Measured properties

Researchers measured NaZn13 (Fm-3c, 112 atoms per cell, diffraction) and found that its volume of the unit cell is 1853 Å³. When Ba4I6O (P63mc, Z = 2, 150 K, diffraction) is measured, the volume of the unit cell is 855.5 Å³. Researchers measured RbPPbS4 (P212121, 28 atoms per cell, 153 K, diffraction) and found that its volume of the unit cell is 740.4 Å³. When CsFeF3 (6H, P63/mmc, Z = 6, X-ray diffraction) is measured, the volume of the unit cell is 488.3 Å³. Researchers measured Ca2SiO5 (Pbca, Z = 8, diffraction) and found that its volume of the unit cell is 913.7 Å³. Researchers measured SiAg4O4 (P42/n, Z = 2, diffraction) and found that its volume of the unit cell is 265.5 Å³. When CeFe4Sb12 (Im-3, Z = 2, X-ray diffraction) is measured, the volume of the unit cell is 762.3 Å³. When K3Na8Fe(SO4)6(NO3)2(H2O)6 (ungemachite, R-3, hexagonal axes, Z = 3) is measured, the volume of the unit cell is 2570 Å³. When H4C3N3 (C2/c, 80 atoms per cell, 173 K, diffraction) is measured, the volume of the unit cell is 726.2 Å³. When PrH2 (Fm-3m, 12 atoms per cell) is measured, the volume of the unit cell is 167.7 Å³. When NbN (cubic NbN III, Fm-3m, 8 atoms per cell, nitrogen-deficient, 11.8-12.4% N) is measured, the volume of the unit cell is 84.55 Å³. When Sr(NO3)2 (cubic, Pa-3, Z = 4) is measured, the volume of the unit cell is 479.3 Å³. Researchers measured LaOCl (PbFCl type, P4/nmm, 6 atoms per cell, 793 K, X-ray powder diffraction) and found that its volume of the unit cell is 119.1 Å³. When TiPt (β, B2, Pm-3m, Z = 1, 1373 K) is measured, the volume of the unit cell is 31.92 Å³. Researchers measured Mg3Si2H4O9 (P63cm, Z = 2, diffraction) and found that its volume of the unit cell is 356.1 Å³. When Sb2Pd (Pa-3, Z = 4, single crystal, single-crystal X-ray diffraction) is measured, the volume of the unit cell is 269.8 Å³. Researchers measured Ba2NiUO6 (Fm-3m, 40 atoms per cell, experimental value quoted from Galasso) and found that its volume of the unit cell is 579.3 Å³. When C6H9N4O3 (P-1, 44 atoms per cell, 294 K, diffraction) is measured, the volume of the unit cell is 413.5 Å³. When Ce3MnBi5 (P63/mcm, Z = 2, 193 K, diffraction) is measured, the volume of the unit cell is 516.6 Å³. When Bi8Se9 (R-3m, hexagonal axes, Z = 3) is measured, the volume of the unit cell is 1455 Å³. Researchers measured NaLiSO4 (P31c, 42 atoms per cell) and found that its volume of the unit cell is 495 Å³. When CsCdCl3 (P63/mmc, 30 atoms per cell, single crystal, X-ray diffraction) is measured, the volume of the unit cell is 873.6 Å³. Researchers measured LiGaO2 (Pna21, 16 atoms per cell, diffraction) and found that its volume of the unit cell is 171.9 Å³. When DyGeAu (P63mc, Z = 2, single crystal, 295 K, single-crystal X-ray diffraction) is measured, the volume of the unit cell is 122.6 Å³. When C9H9NO3S (P-1, 46 atoms per cell, 296 K, diffraction) is measured, the volume of the unit cell is 459.1 Å³. When C8H12I2Se (C2/c, 92 atoms per cell, 143 K, diffraction) is measured, the volume of the unit cell is 1073 Å³. When CsYbSe2 (P63/mmc, Z = 2, 153 K, diffraction) is measured, the volume of the unit cell is 246.7 Å³. When HfB2 (AlB2 type, P6/mmm, Z = 1) is measured, the volume of the unit cell is 29.64 Å³. Researchers measured TiPd2Sn (cubic MnCu2Al-type full Heusler, Fm-3m, Z = 4, 300 K, powder XRD) and found that its volume of the unit cell is 254.2 Å³. When Sc3CrO6 (R-3, hexagonal axes, Z = 6) is measured, the volume of the unit cell is 688.5 Å³. When Sm2Fe17N3 (rhombohedral, Th2Zn17 type, R-3m, hexagonal axes, Z = 3) is measured, the volume of the unit cell is 834.3 Å³. Researchers measured Al2CuO4 (spinel structure, Fd-3m, Z = 8) and found that its volume of the unit cell is 523.6 Å³.